Computed values

NiSi2 (space group Pnnm) | MACE-MPA-0 (machine-learned potential) | cell volume per atom: 13.8 Å^3/atom; vs experimental value: NiSi2 (Fm-3m): volume 13.17 Å³/atom (diffraction)
tetragonal Sc2HfP2 (space group P4/mbm) | MACE-MPA-0 (machine-learned potential) | Hill shear modulus: 71.54 GPa | aggregate Young's modulus Y (VRH): 177.2 GPa | c11: 193.2 GPa | c12: 68.84 GPa | c13: 69.58 GPa | c33: 214.9 GPa
hexagonal BaCaAsH (space group P6_3mc) | r²SCAN+rVV10 | E_hull: 40 meV/atom | atomization energy per atom: 3.56 eV atom⁻¹ | density: 3.77 g/cm³
Ti4InSiN2 (space group P-6m2) | DFT (r2SCAN) | C_abs/V of a small sphere in water (400–700 nm): 15 μm²/μm³ | C_abs/V of a small sphere in water (700–1350 nm): 5.8 μm²/μm³
monoclinic Cs3PmDy2Te6 (space group C2/m) | r²SCAN+rVV10 shifted to the HSE06 gap (remark: 4f levels left out) | calculated absorption threshold measured from the band-gap energy: 0.86 eV | direct absorption onset at α = 10 μm⁻¹: 2.83 eV | coefficient of direct absorption for 589 nm light: 0.00 per μm | ideal solar cell efficiency for a 0.5 μm thick absorber with direct absorption only: 5.4 %
monoclinic HgCdO2 (space group C2/m), Cd on the Hg site, μi fixed by the host's decomposition phases | r²SCAN with HSE06 band edges (remark: The perfect crystal gains by a distortion that a defect or a carrier set off in another calculation, so it is probably unstable at 0 K, and these numbers are for the undistorted form) | formation energy (EF = Eg/2): 1.03 eV
monoclinic PdTe5 (space group P2/m), sheared by +1.8% between the [100] and [010] axes | PET-OMAD-S (machine-learned potential) | lowest ω_opt(Γ) (< 0 if imaginary): 61.92 cm⁻¹
orthorhombic SnGeSi6 (space group Pmm2), 1 GPa | hybrid DFT (HSE06) | lowest ω_opt(Γ) (< 0 if imaginary): 77.21 cm⁻¹
tetragonal Cu10ZnFe4Sn5S20 (space group I-42m) | hybrid DFT (HSE06) | calculated fundamental gap including spin–orbit effects: 1.44 eV
SmMnSbO (space group P4/nmm), at 600 K | DFT (r2SCAN) | phonon thermal conductivity (κph): 2.8 W/m·K | monoisotopic lattice thermal conductivity: 2.8 W/m·K | lattice thermal conductivity of a polycrystal with 100 nm grains: 2.2 W/m·K | thermal diffusivity due to phonons: 1.4 mm²/s | isochoric volumetric heat capacity: 1.99 MJ/(m³ K) | heat-capacity-weighted mean anharmonic linewidth relative to frequency (%): 2.9
tetragonal CuAl3As2Se2 (space group P-4m2), T/K = 300 | DFT (r2SCAN) | cubic anharmonic force as a percentage of the harmonic force at classical thermal displacements: 18 | four-phonon percentage of the total scattering rate of heat-carrying phonons: 17 | coherence contribution to lattice thermal conductivity in percent: 1
tetragonal Hf4MnFeIr2 (space group P4/mmm), superlattice with 1/1 periodicity | LAK | average DOS within approximately ±0.4 eV of the Fermi level: 0.300 states/eV per atom | electron spin polarization in an energy window around EF: 36.01 % | highest spin magnetic moment among all atomic sites: 1.903 Bohr magnetons
tetragonal MgHgTe2 (space group I-42d), temperature: 600, bands: hse06, carriers: electrons, doping: 19 | strained cells' levels (r²SCAN, without spin-orbit coupling) | deformation potential constant E1 for electrons: 4.3 eV
MnNiCu (space group I4mm) | DFT (r2SCAN) | density: 8.167 g/cm³ | avg. NN distance rNN: 2.484 Å | a-axis lattice constant: 2.950 Å | unit cell dimension c: 8.279 Å | Mn-site bond length averaged over the 10 nearest neighbours: 2.556 Å
tetragonal PtSiGe (space group P4/mmm), superlattice with 2/2 periodicity | DFT (r2SCAN) | calculated energy band gap: 0.00 eV
rhombohedral Na2ScInBr6 (space group R3) | r²SCAN+rVV10 | me* (∥ ab): 4.3 m₀ | effective electron mass in the c direction: 3.4 m₀
triclinic Ba2EuBiO6 (space group P-1) | DFT (r2SCAN) | average Bader charge of Ba: 1.59 e | average Bader charge of Eu: 2.06 e | average Bader charge of Bi: 2.58 e | average Bader charge of O: -1.30 e
Sc2Co3Ni (space group R-3m) | DFT (r2SCAN) | DOS at EF: 0.43 per eV per atom
rocksalt RbF | optB86b-vdW | TO phonon wavenumber at the Brillouin zone centre: 159 cm⁻¹; vs experimental value: zone-centre TO phonon 156 cm⁻¹ (infrared reflectivity oscillator fit)
NiCoS2 (space group R-3m) | DFT (PBEsol) | K0: 118 GPa
hexagonal Ti4AgInN2 (space group P-6m2) | HSEsol | calculated energy band gap: 0.00 eV
Ga(100)/BeSiN2(010) interface | r²SCAN+rVV10 with HSE06 band edges (remark: this method failed a lab check: a barrier's change between two metals on one substrate) | n-type barrier height: 2.90 eV | p-type barrier height: 3.60 eV
cubic LiPd7 (space group Fm-3m) | DFT (r2SCAN) | magnetic moment per atom: 0.20 μB/atom
scheelite-type SrMoO4 | HSE06+D3 | a-axis lattice constant: 5.368 Å | unit cell dimension c: 11.873 Å; vs experimental value: a = 5.383 Å (powder X-ray diffraction)